* BiZrTaO6 (space group P-31c, #163): DFT-r2SCAN entropy of lattice vibrations at 50 K 25.2 J/(mol K), entropy of lattice vibrations at 100 K 65.7 J/(mol K), entropy of lattice vibrations at 200 K 143.1 J/(mol K), entropy of lattice vibrations at 298 K 207.0 J/(mol K), entropy of lattice vibrations at 600 K 343.8 J/(mol K), entropy of lattice vibrations at 1000 K 453.6 J/(mol K)
* Sc2Ni6Ga (space group C2/m, #12): DFT-r2SCAN distance to the convex hull 50 meV/atom, atomization energy per atom 4.72 eV per atom, DOS at EF 0.62 per eV per atom, bare Sommerfeld coefficient 13.05 mJ/(mol K²), crystal density 7.14 g/cm^3
* rock-salt titanium(IV) carbide (TiC) (space group Fm-3m, #225), element: Ti: r2SCAN, harmonic, at constant volume harmonic phonon specific heat Cph at 298 K using the r2SCAN functional 33.8 J/(mol K) [experimental value: heat capacity 8.04 cal/(mol K) (293 K)]
* CaCoNiGe2 (space group I-4m2, #119), -1% (001) biaxial strain: PBEsol+DMFT linear specific heat coefficient γ 14.210 mJ/(mol K²)
* Cu2SiSeS2 (space group Imm2, #44): DFT-r2SCAN Cv (T = 50 K) 39.6 J/(mol K), Cv (T = 100 K) 79.2 J/(mol K), Cv (T = 200 K) 118.2 J/(mol K), Cv (T = 298 K) 133.2 J/(mol K), Cv (T = 600 K) 145.2 J/(mol K), Cv (T = 1000 K) 148.2 J/(mol K)
* Pd6Te5S (space group R32, #155): PBEsol+DMFT linear specific heat coefficient γ 13.72 mJ/(mol K²)
* CuAl2-type dichromium boride (Cr2B): PBEsol+DMFT linear specific heat coefficient γ 8.241 mJ/(mol K²) [experimental value: Cr2B (Fddd): Sommerfeld coefficient 11.1 mJ/(mol K²) (from 2 to 10 K, from the heat capacity, on a polycrystal)]
* CaBe13 (space group Fm-3c, #226): DFT-r2SCAN distance to the convex hull 0.0 meV/atom, atomization energy per atom 3.78 eV per atom, DOS at EF 0.10 per eV per atom, bare Sommerfeld coefficient 3.5 mJ/(mol K²), crystal density 1.94 g/cm^3 [experimental value: density 1.904 g/cm³ (X-ray density)]
* Ag2PbAuCl8 (space group P2/m, #10): r2SCAN+rVV10 distance to the convex hull 86 meV/atom, atomization energy per atom 2.69 eV per atom, DOS at EF 0.33 per eV per atom, bare Sommerfeld coefficient 9.5 mJ/(mol K²), crystal density 4.75 g/cm^3, formation energy with SOC -0.690 eV per atom
* ZrNi4Ga2Al (space group R-3m, #166): DFT-r2SCAN distance to the convex hull 76 meV/atom, atomization energy per atom 4.69 eV per atom, DOS at EF 0.60 per eV per atom, bare Sommerfeld coefficient 11.28 mJ/(mol K²), crystal density 7.75 g/cm^3
* Ni3Cu2 (space group R-3m), (10-11) surface, 4.3 Å film: PBEsol+DMFT linear specific heat coefficient γ 134.40 mJ/(mol K²)
* ScHfZnAl (space group P4mm, #99): DFT-r2SCAN distance to the convex hull 74 meV/atom, atomization energy per atom 4.23 eV per atom, DOS at EF 0.35 per eV per atom, bare Sommerfeld coefficient 3.32 mJ/(mol K²), crystal density 7.14 g/cm^3, formation energy with SOC -0.368 eV per atom
* MnGa4 (space group Im-3m), +1% biaxial strain in the (111) plane: PBEsol+DMFT linear specific heat coefficient γ 19.765 mJ/(mol K²) [experimental value: MnGa4 (Im-3m): Sommerfeld coefficient 9.15 mJ/(mol K²) (at low temperatures, by relaxation calorimetry, on several crystals glued together)]
* cadmium ferrite (CdFe2O4): r2SCAN+U Cv (T = 50 K) 20.3 J/(mol K), Cv (T = 100 K) 56.7 J/(mol K), Cv (T = 200 K) 112.0 J/(mol K), Cv (T = 298 K) 138.6 J/(mol K), Cv (T = 600 K) 163.8 J/(mol K), Cv (T = 1000 K) 170.8 J/(mol K)
* Zr6RhN (space group P-1, #2): DFT-r2SCAN distance to the convex hull 70 meV/atom, atomization energy per atom 6.22 eV per atom, DOS at EF 0.68 per eV per atom, bare Sommerfeld coefficient 12.72 mJ/(mol K²), crystal density 7.10 g/cm^3
* LaNiO2 (space group P4/mmm, #123), -2.4% (001) biaxial strain, out-of-plane dimension fixed: PBEsol+DMFT linear specific heat coefficient γ 17.608 mJ/(mol K²)
* cadmium(II) telluride (CdTe): r2SCAN+rVV10 average atomic volume at room temperature 34.81 Å3/atom, density ρ at room temperature 5.72 g/cm^3, bulk modulus K0 in the static approximation 43 GPa, modulus of hydrostatic compression at a temperature of 0 K 42 GPa, modulus of hydrostatic compression at a temperature of 300 K 42 GPa, heat capacity at constant pressure (T = 300 K) 48.8 J/(mol K) [experimental value: volume 34.01 Å³/atom (diffraction), density 5.87 g/cm³ (zincblende), bulk modulus 42.4 GPa (cubic, 298 K), heat capacity 50.2 J/(mol K) (zincblende, 298.15 K)]
* CuNb2S6 (space group C2/m, #12): r2SCAN+rVV10 distance to the convex hull 74 meV/atom, atomization energy per atom 4.87 eV per atom, DOS at EF 0.40 per eV per atom, bare Sommerfeld coefficient 8.46 mJ/(mol K²), crystal density 4.22 g/cm^3
* Na4MgSi2Se6 (space group C2, #5): DFT-r2SCAN Cv (T = 50 K) 109 J/(mol K), Cv (T = 100 K) 209 J/(mol K), Cv (T = 200 K) 278 J/(mol K), Cv (T = 298 K) 300 J/(mol K), Cv (T = 600 K) 317 J/(mol K), Cv (T = 1000 K) 322 J/(mol K)
* Mn2AlO6, thin (10-10)-oriented layer, approximately 8 Å thick, indexed in the ordered unit cell, with Zn on the outermost Mn sites: PBEsol+DMFT linear specific heat coefficient γ 50.652 mJ/(mol K²)
* Sc2V2O7 (space group C2/m, #12), (010) face, 4.4 Å thin film: PBEsol+DMFT linear specific heat coefficient γ 106.34 mJ/(mol K²)
* ZrTiAl (space group P6_3/mmc, #194): PBEsol+DMFT at 600 K with a fixed double counting magnetic-ion share of the DMFT DOS at the gap edge where that share is smaller (0 if gapless or if a wide band sets the gap) 0.00 %, electronic heat capacity coefficient by DMFT 8.37 mJ/(mol K²)
* HfRh6Al5 (space group Cmmm, #65): DFT-r2SCAN distance to the convex hull 23 meV/atom, atomization energy per atom 5.87 eV per atom, DOS at EF 0.30 per eV per atom, bare Sommerfeld coefficient 8.4 mJ/(mol K²), crystal density 9.23 g/cm^3, formation energy with SOC -1.117 eV per atom
* Nb2Pd (space group I4/mcm, #140): PBEsol+DMFT linear specific heat coefficient γ 10.371 mJ/(mol K²)
* Li3VO4·6H2O (space group R3, #146): DFT-r2SCAN Cv (T = 50 K) 47 J/(mol K), Cv (T = 100 K) 125 J/(mol K), Cv (T = 200 K) 242 J/(mol K), Cv (T = 298 K) 320 J/(mol K), Cv (T = 600 K) 447 J/(mol K), Cv (T = 1000 K) 525 J/(mol K)
* HfTiCu3 (space group P4/nmm, #129): DFT-r2SCAN distance to the convex hull 34 meV/atom, atomization energy per atom 4.68 eV per atom, DOS at EF 0.29 per eV per atom, bare Sommerfeld coefficient 3.40 mJ/(mol K²), crystal density 9.50 g/cm^3, formation energy with SOC -0.133 eV per atom
* cerium disilicide (CeSi2) (space group I4_1/amd, #141): DFT-r2SCAN distance to the convex hull 0.0 meV/atom, atomization energy per atom 5.11 eV per atom, DOS at EF 0.71 per eV per atom, bare Sommerfeld coefficient 5.04 mJ/(mol K²), crystal density 5.34 g/cm^3 [experimental value: Sommerfeld coefficient 104.1 mJ/(mol K²) (low-temperature specific heat), density 5.31 g/cm³ (body-centred tetragonal)]
* SrPtSn2 (space group P2_1/m, #11): DFT-r2SCAN distance to the convex hull 0.0 meV/atom, atomization energy per atom 4.31 eV per atom, DOS at EF 0.40 per eV per atom, bare Sommerfeld coefficient 3.72 mJ/(mol K²), crystal density 8.22 g/cm^3, formation energy with SOC -0.795 eV per atom
* Sc3SnSe2 (space group Immm): DFT-r2SCAN distance to the convex hull 51 meV/atom, atomization energy per atom 4.84 eV per atom, DOS at EF 0.37 per eV per atom, bare Sommerfeld coefficient 5.28 mJ/(mol K²), crystal density 5.14 g/cm^3, formation energy with SOC -1.438 eV per atom
* TaNbPd (space group P4/nmm, #129), -1.5% (001) biaxial strain: PBEsol+DMFT linear specific heat coefficient γ 5.064 mJ/(mol K²)
* FeNi7 (space group Fm-3m, #225): DFT-r2SCAN distance to the convex hull 17 meV/atom, atomization energy per atom 4.71 eV per atom, DOS at EF 0.85 per eV per atom, bare Sommerfeld coefficient 16.08 mJ/(mol K²), crystal density 9.07 g/cm^3
* ordered Y2CoNi3Si0.5Ge3.5 (space group I-42m, #121): PBEsol+DMFT linear specific heat coefficient γ 23.05 mJ/(mol K²)